First-principles data

Calculations on Mg2NiCr3S8 (R-3m, #166) with r2SCAN (remark: may be too low, without LO-TO splitting) yield a phonon cut-off frequency ν_max of 412 1/cm.
With r2SCAN, we obtain for YBiRuO6 (P-31c, #163) (remark: has imaginary modes; may be too low, without LO-TO splitting) a phonon cut-off frequency ν_max of 582 1/cm.
Calculations on Cu2InGaSe4 (I-4, #82) with r2SCAN yield a phonon cut-off frequency ν_max of 245 1/cm, a zone-center wavenumber νLO of the highest longitudinal mode of 244 1/cm, a mean phonon frequency of 145 1/cm, a first-moment Debye temperature of 278 K, a largest gap in the phonon spectrum of 12 1/cm and an energy of zero-point lattice vibrations of 27.0 meV per atom.
Calculations on Nd2(SO4)3 (neodymium(III) sulfate) (C2/c, #15) with r2SCAN yield a phonon cut-off frequency ν_max of 1325 1/cm, a zone-center wavenumber νLO of the highest longitudinal mode of 1325 1/cm, a mean phonon frequency of 495 1/cm, a first-moment Debye temperature of 950 K, a largest gap in the phonon spectrum of 330 1/cm and an energy of zero-point lattice vibrations of 92.1 meV per atom.
Calculations on YScCF2 (P3m1, #156) with r2SCAN yield a phonon cut-off frequency ν_max of 629 1/cm, a zone-center wavenumber νLO of the highest longitudinal mode of 628 1/cm, a mean phonon frequency of 292 1/cm, a first-moment Debye temperature of 561 K, a largest gap in the phonon spectrum of 0 1/cm and an energy of zero-point lattice vibrations of 54.3 meV per atom.
With r2SCAN, we obtain for Lu2Si2O7 (P21/c) a phonon cut-off frequency ν_max of 1177 1/cm, a zone-center wavenumber νLO of the highest longitudinal mode of 1177 1/cm, a mean phonon frequency of 449 1/cm, a first-moment Debye temperature of 862 K, a largest gap in the phonon spectrum of 155 1/cm and an energy of zero-point lattice vibrations of 83.5 meV per atom.
With r2SCAN, we obtain for V5S8 (pentavanadium octasulfide) (C2/m, #12) (remark: may be too low, without LO-TO splitting) a phonon cut-off frequency ν_max of 437 1/cm.
Experimentally, SrMoO4 (I41/a) has a Debye temperature of 252 K (scheelite, from elastic constants). With r2SCAN, we obtain for tetragonal strontium molybdate(VI) a phonon cut-off frequency ν_max of 917 1/cm, a zone-center wavenumber νLO of the highest longitudinal mode of 917 1/cm, a mean phonon frequency of 359 1/cm, a first-moment Debye temperature of 690 K, a largest gap in the phonon spectrum of 376 1/cm and an energy of zero-point lattice vibrations of 66.9 meV per atom.
Calculations on Ba2LaInS5 (Cmc21, #36) with r2SCAN+rVV10 yield a phonon cut-off frequency ν_max of 351 1/cm, a zone-center wavenumber νLO of the highest longitudinal mode of 351 1/cm, a mean phonon frequency of 162 1/cm, a first-moment Debye temperature of 310 K, a largest gap in the phonon spectrum of 15 1/cm and an energy of zero-point lattice vibrations of 30.1 meV per atom.
With r2SCAN+rVV10, we obtain for gamma-GeSe (P63mc) (remark: may be too low, without LO-TO splitting) a phonon cut-off frequency ν_max of 259 1/cm.
With r2SCAN, we obtain for Mg(HSeO3)2 (magnesium hydrogen selenite) (P21/c, #14) a phonon cut-off frequency ν_max of 3046 1/cm, a zone-center wavenumber νLO of the highest longitudinal mode of 3046 1/cm, a mean phonon frequency of 603 1/cm, a first-moment Debye temperature of 1157 K, a largest gap in the phonon spectrum of 1571 1/cm and an energy of zero-point lattice vibrations of 112.1 meV per atom.
Calculations on Ca10(PO4)6Se (P-3, #147) with r2SCAN yield a phonon cut-off frequency ν_max of 1140 1/cm, a zone-center wavenumber νLO of the highest longitudinal mode of 1140 1/cm, a mean phonon frequency of 436 1/cm, a first-moment Debye temperature of 837 K, a largest gap in the phonon spectrum of 333 1/cm and an energy of zero-point lattice vibrations of 81.1 meV per atom.
With r2SCAN, we obtain for MgZnO2 (Pna21, #33) a phonon cut-off frequency ν_max of 670 1/cm, a zone-center wavenumber νLO of the highest longitudinal mode of 670 1/cm, a mean phonon frequency of 362 1/cm, a first-moment Debye temperature of 694 K, a largest gap in the phonon spectrum of 43 1/cm and an energy of zero-point lattice vibrations of 67.3 meV per atom.
Calculations on Mg3Ni5O8 (R-3m, #166) with r2SCAN+U yield a phonon cut-off frequency ν_max of 633 1/cm, a zone-center wavenumber νLO of the highest longitudinal mode of 624 1/cm, a mean phonon frequency of 352 1/cm, a first-moment Debye temperature of 675 K, a largest gap in the phonon spectrum of 0 1/cm and an energy of zero-point lattice vibrations of 65.4 meV per atom.
Calculations on Ru3Al2B2 (Cmmm, #65) with r2SCAN yield a phonon cut-off frequency ν_max of 818 1/cm, a mean phonon frequency of 314 1/cm, a first-moment Debye temperature of 603 K, a largest gap in the phonon spectrum of 20 1/cm, an energy of zero-point lattice vibrations of 58.4 meV per atom and a mass-specific isochoric heat capacity at 298 K of 0.374 J/g·K.
With r2SCAN, we obtain for CoU2S5 (C2/c) (remark: may be too low, without LO-TO splitting) a phonon cut-off frequency ν_max of 336 1/cm.
Calculations on Y3TaO7 (C2221) with r2SCAN yield a phonon cut-off frequency ν_max of 894 1/cm, a zone-center wavenumber νLO of the highest longitudinal mode of 894 1/cm, a mean phonon frequency of 335 1/cm, a first-moment Debye temperature of 642 K, a largest gap in the phonon spectrum of 41 1/cm and an energy of zero-point lattice vibrations of 62.2 meV per atom.
Calculations on Ag2CdGeS4 (I-42m) with r2SCAN yield a phonon cut-off frequency ν_max of 394 1/cm, a zone-center wavenumber νLO of the highest longitudinal mode of 392 1/cm, a mean phonon frequency of 180 1/cm, a first-moment Debye temperature of 345 K, a largest gap in the phonon spectrum of 63 1/cm and an energy of zero-point lattice vibrations of 33.4 meV per atom.
With r2SCAN, we obtain for Ta5Ge3 (I4/mcm, #140) a phonon cut-off frequency ν_max of 301 1/cm, a mean phonon frequency of 167 1/cm, a first-moment Debye temperature of 321 K, a largest gap in the phonon spectrum of 17 1/cm, an energy of zero-point lattice vibrations of 31.1 meV per atom and a mass-specific isochoric heat capacity at 298 K of 0.167 J/g·K.
Calculations on Sr3LaP3 (P213, #198) with r2SCAN+rVV10 yield a phonon cut-off frequency ν_max of 297 1/cm, a zone-center wavenumber νLO of the highest longitudinal mode of 297 1/cm, a mean phonon frequency of 153 1/cm, a first-moment Debye temperature of 294 K, a largest gap in the phonon spectrum of 32 1/cm and an energy of zero-point lattice vibrations of 28.5 meV per atom.
Calculations on pyrite-type zinc diselenide with r2SCAN yield a phonon cut-off frequency ν_max of 274 1/cm, a mean phonon frequency of 134 1/cm, a first-moment Debye temperature of 257 K, a largest gap in the phonon spectrum of 88 1/cm, an energy of zero-point lattice vibrations of 24.9 meV per atom and a mass-specific isochoric heat capacity at 298 K of 0.322 J/g·K.
With r2SCAN, we obtain for NdOCl (P4/nmm) a phonon cut-off frequency ν_max of 567 1/cm, a zone-center wavenumber νLO of the highest longitudinal mode of 551 1/cm, a mean phonon frequency of 239 1/cm, a first-moment Debye temperature of 459 K, a largest gap in the phonon spectrum of 89 1/cm and an energy of zero-point lattice vibrations of 44.5 meV per atom.
Calculations on LaBi3S6 (P21/m) with r2SCAN+rVV10 yield a phonon cut-off frequency ν_max of 306 1/cm, a zone-center wavenumber νLO of the highest longitudinal mode of 305 1/cm, a mean phonon frequency of 157 1/cm, a first-moment Debye temperature of 302 K, a largest gap in the phonon spectrum of 0 1/cm and an energy of zero-point lattice vibrations of 29.3 meV per atom.
With r2SCAN, we obtain for CaBe2N2 (I4/mcm) a phonon cut-off frequency ν_max of 1180 1/cm, a zone-center wavenumber νLO of the highest longitudinal mode of 1152 1/cm, a mean phonon frequency of 532 1/cm, a first-moment Debye temperature of 1021 K, a largest gap in the phonon spectrum of 0 1/cm and an energy of zero-point lattice vibrations of 99.0 meV per atom.
With r2SCAN, we obtain for Na2PbO2 (sodium plumbite) (Pbcn, #60) a phonon cut-off frequency ν_max of 536 1/cm, a mean phonon frequency of 236 1/cm, a first-moment Debye temperature of 453 K, a largest gap in the phonon spectrum of 24 1/cm, an energy of zero-point lattice vibrations of 43.9 meV per atom and a mass-specific isochoric heat capacity at 298 K of 0.383 J/g·K.
Calculations on Ba2YTaO6 (I4/m) with r2SCAN yield a phonon cut-off frequency ν_max of 815 1/cm, a mean phonon frequency of 280 1/cm, a first-moment Debye temperature of 537 K, a largest gap in the phonon spectrum of 110 1/cm, an energy of zero-point lattice vibrations of 52.1 meV per atom and a mass-specific isochoric heat capacity at 298 K of 0.324 J/g·K.
With r2SCAN+U, we obtain for orthorhombic sodium manganese(III) oxide a phonon cut-off frequency ν_max of 696 1/cm, a zone-center wavenumber νLO of the highest longitudinal mode of 696 1/cm, a mean phonon frequency of 337 1/cm, a first-moment Debye temperature of 647 K, a largest gap in the phonon spectrum of 0 1/cm and an energy of zero-point lattice vibrations of 62.7 meV per atom.
In the lab, TeO2 (P41212) shows a Debye temperature of 232 K (calorimetric, specific heat down to 0.06 K). Calculations on paratellurite (tellurium(IV) oxide) with r2SCAN yield a phonon cut-off frequency ν_max of 803 1/cm, a zone-center wavenumber νLO of the highest longitudinal mode of 800 1/cm, a mean phonon frequency of 321 1/cm, a first-moment Debye temperature of 616 K, a largest gap in the phonon spectrum of 170 1/cm and an energy of zero-point lattice vibrations of 59.7 meV per atom.
Calculations on Ca2CrTaO6 (P21/c) with r2SCAN+U yield a phonon cut-off frequency ν_max of 829 1/cm, a mean phonon frequency of 356 1/cm, a first-moment Debye temperature of 683 K, a largest gap in the phonon spectrum of 106 1/cm, an energy of zero-point lattice vibrations of 66.2 meV per atom and a mass-specific isochoric heat capacity at 298 K of 0.470 J/g·K.